Simulation summary

calcium metagermanate wollastonite in P1̄, manganese incorporated on the germanium sublattice (Mn_Ge) | the study of a defect in HSE06 (with r2SCAN's lattice and size correction) | donor level below the CBM (HSE06) 3.37 eV | EA − E_VBM of the defect (HSE06) 3.16 eV | HSE06 trap depth of the deepest defect level, relative to the nearest band edge 2.33 eV
TiIr₄Zn₃ in I4/mmm | DFT-r2SCAN | ħω_p (intraband, unscreened) 5.56 eV | lowest of the three principal unscreened plasma energies 5.41 eV | lowest plasmon frequency 20.01 eV | solar absorptance of an opaque sample 44 % | daylight transmittance of a 10 nm film 20 % | width of the hyperbolic frequency range 0.00 eV
La2TaVO8 in Cm | DFT-r2SCAN | formation enthalpy -3.31 eV atom⁻¹
Ba₂MgSn₆(101̄0) slab in P3̄m1, 6.0 Å film | r2SCAN+rVV10+SOC | E_vac − EF 3.24 eV
Cu₂Nb₈O₂₁ in C2/m | DFT-r2SCAN | total magnetic moment per atom 0.00 μ_B/atom
Sc₃ZrAl₈ in R3m | DFT-r2SCAN | shear modulus of elasticity 87.3 GPa | E-modulus 204 GPa | Poisson's coefficient ν 0.17 | D_calc 3.43 g/cm³ | bulk modulus under hydrostatic loading 102 GPa | AU 0.02
Tl₃Sc₂SbS₆ in C2/m | DFT-r2SCAN | non-SOC r2SCAN band gap 0.91 eV
Im3̄m Ra(100)/P4₁2₁2 SiO₂(001) interface | r2SCAN+rVV10 with HSE06 band edges (remark: this method failed a lab check: a barrier's change between two metals on one substrate) | Schottky barrier to the conduction band 1.17 eV | Schottky barrier to the valence band 6.39 eV
Bi4MgO8 in P-1 | r2SCAN + SOC (remark: The undoped crystal's own electrons and holes change the coefficient by 10 μV/K or more up to 10¹⁹ per cm³ at 900 K, and the second set's often at heavier doping and lower temperature too. Those values hang on the gap, and on giving electrons and holes the same relaxation time. r2SCAN usually makes a gap too narrow. HSE06 gives these bands a gap of 1.68 eV) | intrinsic carrier conc. (T = 600 K) 7.4e+15 cm⁻³ | intrinsic carrier conc. (T = 900 K) 4.9e+17 cm⁻³
BaW₆O₁₈ in P6mm | r2SCAN+U | worst-axis resistivity scaling figure of merit ρ0 × λ 51.5 ×10⁻¹⁶ Ω m² | degree of spin polarization of the current 18 %
VW₄Se₁₀ in R3m | r2SCAN+rVV10 | total magnetic moment per atom 0.07 μ_B/atom
Rh2ZrIn in I4/mmm | DFT-r2SCAN | mean interband ε″ (800–2500 nm) 18
BaCu2HfSe4 in I222 | r2SCAN+rVV10 shifted to the HSE06 gap | static refractive index n(0) 2.58 | optical dielectric constant 6.65 | n(589 nm) 2.89 | optical anisotropy Δn in the long-wavelength limit 0.033 | refractive-index anisotropy at 589 nm 0.141 | photon energy hν at the 1 per micron onset of direct absorption 2.25 eV
RhNi₃Si₂(010) slab in Pmc2₁, 6.9 Å film | r2SCAN+rVV10 | surface energy σ 2.59 J/m²
La₇ScAl₈O₂₄ in Pm3̄m | DFT-HSE06 | optical dielectric constant 4.32 | refr. index 2.08 | birefringence 0.000 | sub-bandgap reflectance 0.123 | electronic part of the polarisability (αel) 53.6 Å³ per formula unit
SrNbWO₆ in Pmn2₁ | DFT-r2SCAN | total magnetic moment per atom 0.00 μ_B/atom
Ba3PbCl8 in I4/mmm | r2SCAN+rVV10 | energy above the hull (EAH) 26 meV atom⁻¹ | crystal binding energy relative to isolated atoms 4.30 eV atom⁻¹ | D_calc 4.01 g/cm³ | formation energy per atom including spin-orbit coupling -2.585 eV atom⁻¹
Y₂RuAl₄Ge₂ in I4/mmm | DFT-r2SCAN | superconducting Tc for a Coulomb pseudopotential of 0.10 0.91 K | superconducting Tc for a Coulomb pseudopotential of 0.16 0.12 K
YLuO3 in Pnma, -1.5% biaxial strain in the (100) plane | DFT-r2SCAN | theoretical bandgap 5.05 eV
Ti₄IrN₃ in P6₃/mmc | DFT-r2SCAN | total magnetic moment per atom 0.00 μ_B/atom
Li₂BaSiS₄ in I4̄2m, on the lattice of Li2RaSiS4 | DFT-PBEsol (remark: without LO-TO splitting) | highest optical phonon frequency at Γ 493 cm⁻¹
Rb₂TlFeF₆ in P2₁/c | r2SCAN+U shifted to the HSE06 gap | static refractive index n(0) 1.60 | optical dielectric constant 2.55 | n(589 nm) 1.62 | optical anisotropy Δn in the long-wavelength limit 0.001 | refractive-index anisotropy at 589 nm 0.001 | Abbe number (νd) 33
MgCu2-type ScNi₂ | AM05 | formation enthalpy -0.52 eV atom⁻¹; vs measured: formation enthalpy -129 kJ/mol (by direct synthesis calorimetry)
PbZr₃O₄F₆ in Fm3̄m | DFT-r2SCAN | first moment of the normalized lead partial phonon density of states 67 cm⁻¹ | first moment of the normalized zirconium partial phonon density of states 241 cm⁻¹ | first moment of the normalized oxygen partial phonon density of states 461 cm⁻¹ | first moment of the normalized fluorine partial phonon density of states 298 cm⁻¹